When ScNi4Cd in F-43m (lattice parameters set to ScNi4Zn values) is calculated with SCAN, the density of states within about 0.2 eV of the Fermi level is 0.570 states/eV per atom.
When NiGeSb in R-3m (lattice parameters set to NiSnSb values) is calculated with DFT (LDA), the density of states within about 0.2 eV of the Fermi level is 0.611 states/eV per atom.
We ran DFT (r2SCAN) on BaAsF5 in Pbcm and found that its electrons per atom (filled shells, Ba 5p) is 6.0, its band centre from the valence band top (filled shells, Ba 5p) is -9.97 eV, its electrons per atom (filled shells, As 4s) is 1.6, its band centre from the valence band top (filled shells, As 4s) is -6.54 eV, its electrons per atom (filled shells, As 4p) is 1.3 and its band centre from the valence band top (filled shells, As 4p) is -4.30 eV.
When Nb4AuGeC2 in P-6m2 is calculated with DFT (r2SCAN), the elastic constant (C11) is 277 GPa, the elastic constant (C12) is 124 GPa, the elastic constant (C13) is 179 GPa, the elastic constant (C33) is 280 GPa and the elastic constant (C44) is 92.4 GPa.
Experiment gives TiAg (P4/nmm) a formation enthalpy of -3.199 kJ/mol (powder, direct synthesis calorimetry). When gamma-CuTi-type TiAg is calculated with PET-MAD-S 1.6 (machine-learned potential), the formation energy is -0.1 eV/atom.
We ran DFT (r2SCAN) on ZrNb2C3 in P63/mmc and found that its spread of the superconducting gap over the Fermi surface in r2SCAN, with any correction for spin-orbit coupling is 50 %, its London penetration depth without defects is 62 nm, its coherence length without defects in r2SCAN, with any correction for spin-orbit coupling is 82 nm, its product of λ and the phonons' mean square energy in r2SCAN, with any correction for spin-orbit coupling is 1144 meV² and its logarithmic mean energy of the phonons that couple in r2SCAN, with any correction for spin-orbit coupling is 33.1 meV.
When Ti5Ta5Si6 in Amm2 is calculated with DFT (r2SCAN), the reflectance (450 nm) is 51 %, the reflectance (550 nm) is 54 %, the reflectance (633 nm) is 54 % and the reflectance (650 nm) is 53 %.
When Cmcm ZrSi2(001) on Pnma BiCuS2(100) is calculated with r2SCAN+rVV10, the shortest distance across is 2.25 Å and the interface dipole is 0.30 eV.
We ran r2SCAN+rVV10 on CuN4S4Cl2 in Pnma and found that its Curie Weiss temperature is 3.1 K.
When a native Tl interstitial in TlBiTe2 in R-3m (at the chemical potential limit most favorable to the defect) is calculated with r2SCAN+rVV10 with HSE06 band edges, the formation energy with Fermi level in mid gap is 1.29 eV.
We ran MACE-MPA-0 (machine-learned potential) on a neutral Se antisite on the Pd site in PdCu2Se4 in Imma (28-atom cell, chemical potentials of the pure elements) and found that its formation energy is 1.4 eV.
When n-type carriers in CsNa3P4O12·4H2O in Imm2 is calculated with HSE06 + spin-orbit coupling, the Seebeck coefficient at 300 K (doping 1e+18 per cm³) is -412 μV/K, the Seebeck coefficient at 300 K (doping 1e+19 per cm³) is -221 μV/K and the Seebeck coefficient at 300 K (doping 1e+20 per cm³) is -72 μV/K.
When La6SiSb2S3 in C2/m is calculated with r2SCAN+rVV10, the volume is 29 Å³/atom.
We ran r2SCAN with HSE06 band edges on Al incorporated on the Zr sublattice in Zr3SiO8 in I-42m (Wyck. 4d, x/a = 0, y/b = 0.5, z/c = 0.25) and found that its emission width at 300 K (electron capture at charge 0) is 0.70 eV.
We ran DFT (r2SCAN) on CoNi2In5 in C222 and found that its bulk modulus is 94 GPa.
When Ga3AlAs2Sb2 in Pmm2 (lattice parameters set to Ga3AlP2Sb2 values) is calculated with MACE-MPA-0 (machine-learned potential), the lowest optical phonon at the zone centre (negative if imaginary) is 52.08 cm⁻¹.
We ran DFT (r2SCAN) on a neutral vacant O site in Sr7Ir4O19 in P-1 (Wyckoff position 2i (0.18, 0.4, 0.11), O-rich limit) and found that its unrelaxed formation energy is 2.97 eV and its change of net moment is 0.0 μB.
We ran r2SCAN+rVV10 on BaSrTe2 in P4/mmm (600 K) and found that its lattice thermal conductivity is 2.9 W/(m K), its isotopically pure lattice thermal conductivity is 2.9 W/(m K), its lattice thermal conductivity in 100 nm grains is 2.2 W/(m K), its lattice thermal diffusivity is 2.8 mm²/s, its isochoric heat capacity is 1.02 MJ/(m³ K) and its heat capacity weighted anharmonic linewidth percent of frequency is 3.3.
We ran DFT (r2SCAN) on Ba4Pd4Ga in P42/n and found that its states at the Fermi level per eV per atom of its element (Ba 5d) is 0.64, its states at the Fermi level per eV per atom of its element (Pd 4d) is 0.14, its states at the Fermi level per eV per atom of its element (Ga 4s) is 0.082 and its states at the Fermi level per eV per atom of its element (Ga 4p) is 0.62.
We ran r2SCAN+U on V3P6O20 in C2221 and found that its hole mass (along b) is 16 m_e, its hole mass (along a) is 18 m_e and its hole mass (along c) is 49 m_e.
We ran DFT (r2SCAN) on BaSr2(AsO4)2 in R-3m (remark: has imaginary modes; without LO-TO splitting) and found that its highest zone-center phonon frequency is 834 cm-1.
In experiments on PbLu2S4 (phase not stated), the density is 6.964 g/cm³ (orthorhombic, X-ray density). When PbLu2S4 in Pnma is calculated with DFT (r2SCAN), the shear modulus is 34.0 GPa, the Young's modulus is 86.9 GPa, the Poisson ratio is 0.28, the density is 6.91 g/cm³, the hydrostatic bulk modulus is 63.3 GPa and the universal anisotropy index is 0.24.
We ran r2SCAN+rVV10 on melt-quenched amorphous Al30.8Si7.7O61.5 (remark: a learned potential made the glass; this method failed its lab check; its conductivities tend to be low) and found that its Allen-Feldman thermal conductivity (600 K) is 1.66 W/(m K).
We ran DFT (r2SCAN) on ZrNb2Ru3 in Cmmm and found that its volume is 16 Å³/atom.